First-principles data

Crystal, Symmetry, Case, Method, Remark, Result, experiment
triclinic ReCuF6, "P-1, #2", -, r²SCAN shifted to the HSE06 gap, -, refractive index extrapolated to infinite wavelength 2.07; high-frequency dielectric constant 4.30; real refractive index (589 nm) 3.07; optical birefringence (λ → ∞) 0.720; Δn at 589 nm 2.257; lowest photon energy with direct absorption coefficient α_dir ≥ 1 μm⁻¹ 2.21 eV, -
tetragonal Zn3MgBa2Ge4, "P-4m2, #115", -, r2SCAN, -, colour parameter L* 74; CIELAB a* 1; color parameter b* -6; C* 6, -
pyrochlore sodium antimonate, -, -, r2SCAN, -, average volume per atom 13.5 Å³/atom, volume = 13.27 Å³/atom (diffraction)
MgCd2S3, I-4m2, +1% uniaxial strain along [001], PBEsol, -, "lowest zone-center optical phonon frequency (negative if imaginary) 49.36 cm⁻¹; lattice thermal conductivity at room temperature, averaged over x, y and z 9.439 W/m-K; κ_L perpendicular to c at room temperature 10.25 W/m-K; isotopically pure lattice thermal conductivity κ_pure at room temperature, averaged over x, y and z 9.705 W/m-K", -
triclinic C13H13Br3O3, "P-1, #2", -, r²SCAN+rVV10, -, hole effective mass m_h* at 9° to the [110] axis 2.8 m0; hole effective mass m_h* at 4° to the [101] axis 6.4 m0; hole effective mass m_h* at 17° to the [1−1−1] axis 36 m0, -
rhombohedral PtCaSr3O6, "R-3c, #167", -, r2SCAN, -, electron DOS mass m_de 13 m0; N_c at room temperature 1.2e+21 cm^-3; ΔE to next CB 0.00 eV; hole mass 2.1 m0; valence-band density-of-states effective mass 2.1 m0; valence-band effective DOS at room temperature 7.5e+19 cm^-3, -
tetragonal silver phosphate, "I-42m, #121", -, HSE06, -, calculated smallest valence-to-conduction band gap at the same k-point 2.355 eV, -
Cu6Zn3As4S12, R3, "Al on Zn's site, in the growth that favours it most", r²SCAN with HSE06 band edges, further charges may be stable, formation energy at the VBM for charge state +1 0.17 eV; formation energy at the VBM for charge state 0 1.09 eV; formation energy at the VBM for charge state -1 2.00 eV, -
tetragonal SnCdCu2Te4, "I-42m, #121", "Cu_Cd, growth conditions giving the lowest defect formation energy", r²SCAN+rVV10 with HSE06 band edges, -, E_form (E_F at midgap) 0.08 eV, -
tetragonal IrNi2Co, "I-4m2, #119", -, r2SCAN, -, formation enthalpy -0.01 eV/atom, -
In2O3, Pmma, -, r2SCAN, doubtful, mean electronic dielectric constant ε_∞ 4.638; static refractive index n(0) averaged over directions 2.154, "In2O3 (bixbyite, Ia-3): electronic permittivity = 4.6; In2O3 (cubic, Tl2O3 type, Ia-3): refractive index = 2.08 (at 589.3 nm)"
tetragonal YNbO4, I41/a, Y on Nb's site, r²SCAN with HSE06 band edges, further charges may be stable, 0–0 transition energy for electron capture starting from charge state -1 4.28 eV; Franck–Condon relaxation energy on electron trapping by the -1 charge state 1.46 eV; avg. phonon energy (e⁻ capture at q = -1) 56 meV; lower-bound estimate of the Huang–Rhys parameter S for electron trapping in charge state -1 26.0; classical ΔE_b for nonradiative electron capture at charge -1 1.36 eV; PL band maximum ħω_max for radiative capture of a CBM electron in charge state -1 2.82 eV, -
monoclinic Bi10O24Se3, "C2, #5", "Mg_Bi, multiplicity 4, Wyckoff letter c, fractional position 0.24, 0.5, 0.82", r²SCAN with HSE06 band edges, further charges may be stable, E(2+/1+) - E_VBM 1.13 eV; E_CBM - E(2+/1+) 2.77 eV; E(1+/1-) - E_VBM 1.17 eV; E_CBM - E(1+/1-) 2.74 eV, -
"cubic iron(II,III) oxide", -, -, PBE, -, site-resolved spin magnetic moment of Fe 3.40 Bohr magnetons, "ordered moment = 4 μB (powder, for Fe, 298 K, A (tetrahedral) site, room temperature uncertain)"
HoTe3, Cmcm, -, r2SCAN, -, "dimensionless electron–phonon coupling (EPC) strength λ 0.61; partial λ of the lowest three phonon branches relative to λ_tot 20 %; T_c (superconducting, no 4f moments) 1.7 K; superconducting critical temperature T_c in anisotropic theory with 4f magnetism ignored 1.9 K; McMillan T_c neglecting 4f magnetic moments 1.8 K; superconducting transition temperature from the Allen–Dynes equation without 4f moments 1.9 K", -
Y2MgZn7, P-4m2, -, r2SCAN, -, modulus of elasticity in shear 19.8 GPa; modulus of elasticity in tension 54.7 GPa; ν 0.38; ρ 5.95 g/cm3; bulk modulus −V(∂P/∂V) 76.0 GPa; elastic anisotropy (universal index) 20, -
monoclinic AlAgCu, "P21/m, #11", -, r2SCAN, -, interband contribution to ε_2 at 3 eV 16; interband contribution to ε_2 at 5 eV 4.3, -
trigonal Sn2HgLiP2, "P-3m1, #164", -, r2SCAN, -, net magnetization 0.00 Bohr magnetons per atom, -
tetragonal CuRh5Sc2Si2, "P4/mbm, #127", -, r2SCAN, -, d_NN(Rh–Si) 2.35 Å; d_NN(Rh–Cu) 2.63 Å; d_NN(Sc–Si) 2.64 Å, -
orthorhombic CoScC2, "Amm2, #38", at the lattice parameters of YCoC2, PBEsol, -, mean density of states in a window of roughly ±0.2 eV centred on E_F 0.454 states/eV per atom; average v_F 2.544 10⁵ m/s, -
orthorhombic HfSc4N5, "Immm, #71", "paired Hf-on-Sc and Sc-on-Hf antisites, charge: 0", r2SCAN, -, antisite pair formation energy (nearby sites) -0.14 eV, -
monoclinic Mo4Nd2TlLiO16, "C2/c, #15", "V_Mo, crystallographic site 8f, atomic coordinates (0.01, 0.25, 0.65)", HSE06, 4f levels left out, E(1-/2-) - E_VBM 1.79 eV; E_CBM - E(1-/2-) 2.02 eV; E(2-/3-) - E_VBM 2.06 eV; E_CBM - E(2-/3-) 1.75 eV, -
orthorhombic Ag2BaSnS4(001) with a rhombohedral MgCN2(01-12) overlayer, -, -, r²SCAN+rVV10 with HSE06 band edges, -, band offset VBM(MgCN2) − VBM(Ag2BaSnS4) -1.00 eV; band offset CBM(MgCN2) − CBM(Ag2BaSnS4) 2.70 eV, -
monoclinic In2Sr2BaAs4, "C2/m, #12", -, r²SCAN+rVV10, -, bulk modulus 41 GPa, -